DFT results

farringtonite (magnesium orthophosphate) | r2SCAN | strongest IR peak position 1080 1/cm | maximum IR mode intensity 1674 km/mol | summed IR intensity ΣI_IR 7860 km/mol | frequency of the highest polar LO mode 1192 1/cm
Na contact to InAlP2(001) | r2SCAN | areal energy density of the interface -0.391 J/m²
Y6Bi17HfO36 in P1 | HSE06 | calculated bandgap 0.73 eV
indium monoarsenide (InAs) in No. 136 | r2SCAN+rVV10 | formation enthalpy -0.28 eV/atom; vs experiment: InAs (F-43m): formation enthalpy = -58.6 kJ/mol, or -0.304 eV/atom (298 K)
Cs2KTlPb2C2O6AtF3 in No. 187 | r2SCAN | formation enthalpy -1.86 eV/atom
Ni10FeMn in No. 12 | r2SCAN | frequency of the lowest Γ-point optical mode (negative values denote imaginary frequencies) 140.4 1/cm
SnCoF6 in No. 148, (10-10) slab, 6.0 Å thin film | HSE12 | net magnetization 0.38 μB per atom
Rh3Cu7 in C2/m, (110) surface, 3.5 Å film | BEEF-vdW | E_vac − EF 4.95 eV
dicobalt germanide (Co2Ge) in No. 62, at 600 kelvin | r2SCAN (remark: metallic, and in good metals electrons carry most of the heat; the lattice part leaves out scattering by electrons, so may be too high) | κ_lat 2.3 W/m·K | lattice thermal conductivity without isotope scattering 2.3 W/m·K | lattice thermal conductivity κL for 100 nm grains 2.1 W/m·K | lattice thermal diffusivity αL 0.64 mm²/s | isochoric heat capacity per unit volume 3.58 MJ/(m³ K) | anharmonic linewidth/frequency (heat-capacity-weighted, %) 4.4
Zr3CN2 in No. 164, (10-11) slab, outermost layer half a plane of N, subsurface Zr and C | r2SCAN | E_vac − EF 3.18 eV
Mn2Sr3O6 in No. 139 | r2SCAN+U | r.m.s. amplitude of thermal vibration of Sr along the c-axis at T = 298 K 0.071 Å | square root of the mean-square displacement (MSD) of Sr along an axis normal to c at 298 K 0.075 Å | r.m.s. amplitude of thermal vibration of Mn along the c-axis at T = 298 K 0.066 Å | square root of the mean-square displacement (MSD) of Mn along an axis normal to c at 298 K 0.054 Å | r.m.s. amplitude of thermal vibration of O along the c-axis at T = 298 K 0.091 Å | square root of the mean-square displacement (MSD) of O along an axis normal to c at 298 K 0.080 Å
Zn2MgO3 in No. 44 | HSE06 | calculated lowest direct bandgap 3.213 eV; vs experiment: Zn2MgO3 (alloy, P63mc): band gap = 3.99 eV (film, optical transmission)